Calculated properties

Formula & Space group & System & Theory & Remark & Result & expt. \\
\hline
Hf2Zr3NbN6 & P-6m2 & - & hybrid DFT (HSE06) & doubtful: it includes the strain energy of another functional's geometry & formation enthalpy -1.67 eV per atom & - \\
CrSCl & - & sheet, two layers, turned 180°, Cl over Cl & rVV10 & - & magnetic moment per atom 1.00 μB per atom & - \\
D022 VAl3 & I4/mmm & - & DFT (PBEsol) & - & electronic density of states near the Fermi level (within about 0.2 eV) 0.247 states/eV per atom; average Fermi velocity 2.046 10⁵ m/s & - \\
LiSeF$_5$ & Cc & electron self-trapping & DFT (r2SCAN) & - & self-trapping energy 3.10 eV; energy level below the conduction band minimum 6.43 eV; structural distortion energy ΔE$_{dist}$ 3.33 eV & - \\
Cr$_4$GeSiC$_2$ & P$\bar{6}$m2 & - & DFT (r2SCAN) & - & formation enthalpy -0.06 eV per atom & - \\
RbPSe$_6$ & Pca2$_1$ & - & AM05 & - & formation enthalpy -0.35 eV per atom & - \\
BiAsN & Cm & (001) surface, ending in Bi over As and, on the other side, ending in N over N & r2SCAN+rVV10 & - & surface energy averaged over both terminations 0.069 J/m²; cleavage energy 8.7 meV Å⁻²; half the trace of the mean surface stress tensor (tensile positive) 0.0 N/m & - \\
Hf$_2$Se$_3$ & C2/m & - & r2SCAN+D3(BJ) & - & electronic density of states near the Fermi level (within about 0.2 eV) 0.419 states/eV per atom & - \\
K$_2$AuBi & Cmcm & mobile electrons & r2SCAN + spin-orbit coupling & The undoped crystal's own electrons and holes change the coefficient by 10 μV/K or more up to 10¹⁸ per cm³ at 900 K, and the second set's often at heavier doping and lower temperature too. Those values hang on the gap, and on giving electrons and holes the same relaxation time. r2SCAN usually makes a gap too narrow. HSE06 gives these bands a gap of 1.28 eV & (S²σ/τ)_max at room temperature subject to abs(S) ≥ 100 μV/K 4.0 ×10¹⁰ W/(m K² s); (S²σ/τ)_max at T = 600 K subject to abs(S) ≥ 100 μV/K 24 ×10¹⁰ W/(m K² s) & - \\
BaLa2 & I4/mmm & - & DFT (r2SCAN) & - & crystal density 5.18 g/cc & - \\
FePdSnGeS$_4$ & P2$_1$ & - & r2SCAN+rVV10 & - & V/N 17.5 Å^3/atom & - \\
MoS2 on WSTe & - & - & r2SCAN+rVV10 & - & E$_{bind}$ 18.5 meV Å⁻²; interlayer distance 3.62 Å & - \\
Ba$_2$Cu$_4$SnSb$_3$ & P$\bar{4}$m2 & - & DFT (r2SCAN) & - & ε$_2$^inter(3 eV) 15; ε$_2$^inter(5 eV) 7.0 & - \\
Heusler ScAu$_2$Al & - & - & DFT (r2SCAN) & - & optical dielectric constant (real part, 633 nm) -10; imaginary dielectric function ε$_2$(633 nm) 13 & - \\
Sc on 4H-SiC(000-1) & - & - & DFT (r2SCAN) & - & interface energy per unit area -0.98 J/m² & - \\
MgZn$_2$Ti$_3$O$_8$ & C2/m & - & hybrid DFT (HSE06) & - & calculated bandgap energy 1.56 eV & - \\
hexagonal Ti$_2$GaC(0001)/tetragonal Zn$_3$P$_2$(100) interface & - & - & r2SCAN+rVV10 & this method failed a lab check: work of separation & separation work 3.61 J/m² & - \\
B2 CoAl & Pm$\bar{3}$m & - & vdW-DF-cx & - & orientation-averaged shear modulus G 126 GPa; effective isotropic Young modulus Y 311 GPa; Poisson's ratio (polycrystalline average) 0.229; c$_{11}$ 322 GPa; c$_{12}$ 126 GPa; c$_{13}$ 126 GPa & Young's modulus = 294 GPa (B2) \\
Mg$_3$InGaO$_6$ & R3m & - & r2SCAN shifted to the HSE06 gap & - & refractive index perpendicular to the c axis at 589 nm 1.81; refractive index along the c axis at 589 nm 1.79 & - \\
GaNbO4 & Pnc2 & electrons & r2SCAN + spin-orbit coupling & - & Seebeck coefficient at 600 K and a carrier concentration of 1e+18 cm⁻³ -845 uV/K; Seebeck coefficient at 600 K and a carrier concentration of 1e+19 cm⁻³ -646 uV/K; Seebeck coefficient at 600 K and a carrier concentration of 1e+20 cm⁻³ -448 uV/K; Seebeck coefficient at 600 K and a carrier concentration of 1e+21 cm⁻³ -252 uV/K & - \\
SrZrSi$_2$O$_7$ & C2 & - & DFT (PBEsol) & - & V/N 12.9 Å^3/atom & SrZrSi2O7 (P21/c): volume = 13.28 Å³/atom (295 K, diffraction) \\
GaN & - & Zr$_{\mathrm{i}}$ migration, q = +4 & CCSD(T) embedded in RPA+ & In r2SCAN a form with the displaced host atom further from the guest, or the host further rearranged, lies up to 0.2 eV below the lowest compact form; this method missed its lab check & migration barrier in the (0 0 1) plane 1.58 eV & - \\
MgBe2As2 & P-3m1 & - & r2SCANh & - & calculated minimum vertical gap between the valence and conduction bands 3.37 eV; bandgap calculated with spin–orbit coupling (SOC) 1.17 eV; crystal density 4.03 g/cc; formation energy ΔE$_{cp}$ relative to the most competing phases -58 meV per atom & - \\
Fr2Li2HfTe4 & C222 & - & hybrid DFT (HSE06) & - & calculated bandgap energy 2.57 eV & - \\
CuInP$_2$Se$_6$ & P$\bar{3}$1c & holes in the valence band & r2SCAN + spin-orbit coupling & The undoped crystal's own electrons and holes change the coefficient by 10 μV/K or more up to 10¹⁹ per cm³ at 600 K and up to 10²⁰ at 900 K, and the second set's often at heavier doping and lower temperature too. Those values, of which some even have their sign reversed, hang on the gap, and on giving electrons and holes the same relaxation time. r2SCAN usually makes a gap too narrow & Seebeck coefficient at 900 K and a carrier concentration of 1e+18 cm⁻³ -296 uV/K; Seebeck coefficient at 900 K and a carrier concentration of 1e+19 cm⁻³ -248 uV/K; Seebeck coefficient at 900 K and a carrier concentration of 1e+20 cm⁻³ 322 uV/K; Seebeck coefficient at 900 K and a carrier concentration of 1e+21 cm⁻³ 211 uV/K & - \\
C$_6$H$_6$AgClN$_4$O$_4$ & P$\bar{1}$ & - & r2SCAN+rVV10 & - & K$_0$ 24 GPa & - \\
NaTlCdS$_2$ & C2/m & - & DFT (r2SCAN) & without LO-TO splitting & highest optical phonon frequency at Γ 254 cm^-1 & - \\
Co3Ga2Ge & Cmmm & spins ferromagnetic & DFT (PBEsol) & - & unit cell dimension a 4.032 Å; unit-cell parameter b 12.12 Å; c lattice constant 2.848 Å; crystal density 9.281 g/cc; mean nearest-neighbour (NN) spacing 2.439 Å & - \\
interface between AuGa and AlGaN$_2$(000$\bar{1}$) & - & - & r2SCAN with HSE06 band edges & this method failed its lab check & electron Schottky barrier 1.95 eV; hole Schottky barrier 2.24 eV & - \\
orthorhombic ZnSiN$_2$ & - & nitrogen 1s core state, reference: TiN, in space group 225 & DFT (r2SCAN) & - & core-level-to-VBM binding energy difference 395.58 eV; core-electron binding energy shift (ΔCEBE) -1.59 eV; initial-state BE shift -2.96 eV; final-state relaxation component of ΔBE 1.37 eV & - \\
LaCrSeO6 & P-31c & - & r2SCAN+U & - & VB1–VB2 splitting in the spin channel of the VBM 0.00 eV & - \\
Rb$_3$Y$_3$SnSe$_8$ & R$\bar{3}$m & 119Sn Mössbauer resonance & r2SCAN+rVV10 & - & Sn Mössbauer shift δ (w.r.t. CaSnO$_3$ or SnO$_2$) 1.38 mm/s; Sn quadrupole splitting 0.13 mm/s; V$_{zz}$ at the Sn nucleus -1.51 ×10²¹ V/m²; asymmetry parameter of the electric field gradient at Sn 0.00 & - \\